First-principles data

| Compound | Space group | System | Method | Result | experiment |
|---|---|---|---|---|---|
| Ca2Ge | Fm-3m | - | PET-OMAD-S (machine-learned potential) | frequency of the lowest Γ-point optical mode (negative values denote imaginary frequencies) 156.1 cm⁻¹; direction-averaged CLTE at room temperature 20.45 ppm/K; Grüneisen coefficient at a temperature of 300 K 1.692; constant-pressure heat capacity (Cp) at room temperature 74.13 J/(mol K); entropy S at T = 298.15 K 110.85 J/(mol K) | - |
| antifluorite dimagnesium germanide (Mg2Ge) | #225 | - | PET-OMAD-S (machine-learned potential) | frequency of the lowest Γ-point optical mode (negative values denote imaginary frequencies) 209.8 cm⁻¹; direction-averaged CLTE at room temperature 20.59 ppm/K; Grüneisen coefficient at a temperature of 300 K 1.677; constant-pressure heat capacity (Cp) at room temperature 71.82 J/(mol K); entropy S at T = 298.15 K 91.77 J/(mol K) | linear thermal expansion coefficient 15 10⁻⁶/K (300 K), Grüneisen parameter 1.38 (high-temperature value, thermal expansion), heat capacity 16.62 cal/(mol K) (298 K), standard entropy 86.7 J/(mol K) (298 K) |
| alpha′-Ag₃In | #221 | pressure: 5 GPa | PET-OMAD-S (machine-learned potential) | frequency of the lowest Γ-point optical mode (negative values denote imaginary frequencies) 107.7 cm⁻¹; direction-averaged CLTE at room temperature 18.20 ppm/K; Grüneisen coefficient at a temperature of 300 K 2.862; constant-pressure heat capacity (Cp) at room temperature 101.72 J/(mol K); entropy S at T = 298.15 K 170.24 J/(mol K) | Ag3In (alloy, P63/mmc) at ambient pressure: linear thermal expansion coefficient 18.63 10⁻⁶/K (343 to 523 K, thermomechanical analysis) |
| L10 AuCu | - | pressure: 6 GPa | PBEsol | frequency of the lowest Γ-point optical mode (negative values denote imaginary frequencies) 165.7 cm⁻¹; direction-averaged CLTE at room temperature 11.42 ppm/K; Grüneisen coefficient at a temperature of 300 K 2.378; constant-pressure heat capacity (Cp) at room temperature 49.48 J/(mol K); entropy S at T = 298.15 K 76.72 J/(mol K) | AuCu (phase not stated) at ambient pressure: heat capacity 11.9 cal/(mol K) (298.15 K), standard entropy 19.1 cal/(mol K) (298.15 K); AuCu (ordered, face-centred tetragonal, P4/mmm) at ambient pressure: linear thermal expansion coefficient 13.3 10⁻⁶/K (293 K) |
| MgCN₂ (magnesium carbodiimide) | #166 | - | PBEsol | frequency of the lowest Γ-point optical mode (negative values denote imaginary frequencies) 257.2 cm⁻¹; CTE perpendicular to c at room temperature 14.73 ppm/K; constant-pressure heat capacity (Cp) at room temperature 65.64 J/(mol K); entropy S at T = 298.15 K 57.20 J/(mol K) | - |
| InI | Cmcm | at 3 GPa | PBEsol | frequency of the lowest Γ-point optical mode (negative values denote imaginary frequencies) 28.72 cm⁻¹; direction-averaged CLTE at room temperature 21.83 ppm/K; Grüneisen coefficient at a temperature of 300 K 1.847; constant-pressure heat capacity (Cp) at room temperature 51.14 J/(mol K); entropy S at T = 298.15 K 106.98 J/(mol K) | InI (Cmcm) at ambient pressure: linear thermal expansion coefficient 72 10⁻⁶/K (along c, 295 K, room-temperature value quoted from Sidorov et al.), heat capacity 12.394 cal/(mol K) (298 K), standard entropy 124 J/(mol K) |
| HgZn₂Se₂Te | #156 | - | PBEsol | frequency of the lowest Γ-point optical mode (negative values denote imaginary frequencies) 26.15 cm⁻¹; direction-averaged CLTE at room temperature 6.084 ppm/K; Grüneisen coefficient at a temperature of 300 K 0.652; constant-pressure heat capacity (Cp) at room temperature 144.60 J/(mol K); entropy S at T = 298.15 K 255.42 J/(mol K) | - |
| Ga₂AsN | #115 | - | PET-OMAD-S (machine-learned potential) | frequency of the lowest Γ-point optical mode (negative values denote imaginary frequencies) 109.3 cm⁻¹; direction-averaged CLTE at room temperature 9.701 ppm/K; CTE perpendicular to c at room temperature -8.127 ppm/K; c-axis coefficient of thermal expansion (CTE) at room temperature 45.36 ppm/K; Grüneisen coefficient at a temperature of 300 K 1.393; constant-pressure heat capacity (Cp) at room temperature 87.08 J/(mol K) | - |
| TlBiSe₂ (thallium bismuth diselenide) | #166 | - | PBEsol | frequency of the lowest Γ-point optical mode (negative values denote imaginary frequencies) 46.07 cm⁻¹; direction-averaged CLTE at room temperature 19.00 ppm/K; Grüneisen coefficient at a temperature of 300 K 1.712; constant-pressure heat capacity (Cp) at room temperature 101.00 J/(mol K); entropy S at T = 298.15 K 202.20 J/(mol K) | - |
| gamma-titanium monoaluminide (TiAl) | #123 | pressure: 4 GPa | PET-OMAD-S (machine-learned potential) | frequency of the lowest Γ-point optical mode (negative values denote imaginary frequencies) 281.9 cm⁻¹; direction-averaged CLTE at room temperature 9.969 ppm/K; Grüneisen coefficient at a temperature of 300 K 1.548; constant-pressure heat capacity (Cp) at room temperature 44.64 J/(mol K); entropy S at T = 298.15 K 46.00 J/(mol K) | TiAl (δ) at ambient pressure: standard entropy 52.3 J/(mol K) (298 K); TiAl (L1_0, P4/mmm) at ambient pressure: linear thermal expansion coefficient 11 10⁻⁶/K |
| Zr₄CN₃ | #221 | - | PET-OMAD-S (machine-learned potential) | frequency of the lowest Γ-point optical mode (negative values denote imaginary frequencies) 198.0 cm⁻¹; direction-averaged CLTE at room temperature 6.323 ppm/K; Grüneisen coefficient at a temperature of 300 K 1.640; constant-pressure heat capacity (Cp) at room temperature 156.40 J/(mol K); entropy S at T = 298.15 K 145.84 J/(mol K) | - |
| L12 Pt3Sc | Pm-3m | - | PET-OMAD-S (machine-learned potential) | frequency of the lowest Γ-point optical mode (negative values denote imaginary frequencies) 127.2 cm⁻¹; direction-averaged CLTE at room temperature 11.24 ppm/K; Grüneisen coefficient at a temperature of 300 K 2.646; constant-pressure heat capacity (Cp) at room temperature 97.72 J/(mol K); entropy S at T = 298.15 K 143.64 J/(mol K) | - |
| NbO (niobium(II) oxide) | #221 | - | PBEsol | frequency of the lowest Γ-point optical mode (negative values denote imaginary frequencies) 165.4 cm⁻¹; direction-averaged CLTE at room temperature 4.956 ppm/K; Grüneisen coefficient at a temperature of 300 K 1.445; constant-pressure heat capacity (Cp) at room temperature 40.44 J/(mol K); entropy S at T = 298.15 K 39.58 J/(mol K) | linear thermal expansion coefficient 4.8 10⁻⁶/K (295 to 1123 K, quoted in a table), heat capacity 9.86 cal/(mol K) (298 K), standard entropy 48.1 J/(mol K) (298 K) |
| Pb₃CdTe₄ | #166 | - | PET-OMAD-S (machine-learned potential) | frequency of the lowest Γ-point optical mode (negative values denote imaginary frequencies) 38.22 cm⁻¹; direction-averaged CLTE at room temperature 22.30 ppm/K; Grüneisen coefficient at a temperature of 300 K 2.191; constant-pressure heat capacity (Cp) at room temperature 206.08 J/(mol K); entropy S at T = 298.15 K 434.64 J/(mol K) | - |
| AlB2-type TaB2 | P6/mmm | - | PET-OMAD-S (machine-learned potential) | frequency of the lowest Γ-point optical mode (negative values denote imaginary frequencies) 388.9 cm⁻¹; direction-averaged CLTE at room temperature 8.436 ppm/K; Grüneisen coefficient at a temperature of 300 K 2.193; constant-pressure heat capacity (Cp) at room temperature 51.12 J/(mol K); entropy S at T = 298.15 K 48.66 J/(mol K) | linear thermal expansion coefficient 8.5 10⁻⁶/K, heat capacity 48.12 J/(mol K) (AlB2 type), standard entropy 44.4 J/(mol K) (298 K) |
| NaTiS₂ (sodium titanium disulfide) | #166 | - | PBEsol | frequency of the lowest Γ-point optical mode (negative values denote imaginary frequencies) 151.5 cm⁻¹; direction-averaged CLTE at room temperature 16.59 ppm/K; CTE perpendicular to c at room temperature 17.48 ppm/K; c-axis coefficient of thermal expansion (CTE) at room temperature 14.82 ppm/K; Grüneisen coefficient at a temperature of 300 K 1.539; constant-pressure heat capacity (Cp) at room temperature 94.20 J/(mol K) | - |